r2SCAN+rVV10 with independent particles and HSE06's gap, at 589 nm run on Sr2MgP2 (P21/c), gap: HSE06, wavelength: 589, thickness: 500 finished: n at 589 nm (for ħω < direct Eg) = 2.98, optical birefringence at λ = 589 nm (provided ħω is below the direct bandgap) = 0.139
vdW-DF3-opt2 run on ScCuSrSe3 (Cmcm) finished: atomic volume = 22.2 Å3/atom
r2SCAN+U run on Ti4Fe9Mg3O24 (P1) finished: calculated density = 4.66 g/cc, energy relative to the most stable decomposition products = 45 meV atom⁻¹
r2SCAN+U run on NiB2O4 (C2/c) finished: net magnetization = 0.00 Bohr magnetons per atom
r2SCAN+rVV10 run on bismuth selenide iodide (Cmc2_1) (remark: without LO-TO splitting) finished: maximum zone-center phonon frequency (no LO-TO splitting) = 188 cm⁻¹; vs measured: BiSeI (Pnma): highest zone-centre phonon = 181 cm⁻¹ (film, Raman)
r2SCAN+rVV10 run on Mn4CsAsTe3 (C2/m) finished: atomic volume = 33.0 Å3/atom
PET-MAD-S 1.6 (machine-learned potential) run on Mg3Cu3As4 (P-43m), neutral Mg-on-Cu antisite, 40-atom cell, from the pure elements finished: formation energy E_f = -0.82 eV
hybrid DFT (HSE06) run on LuAgTe2 (P3m1) finished: computed bandgap = 1.78 eV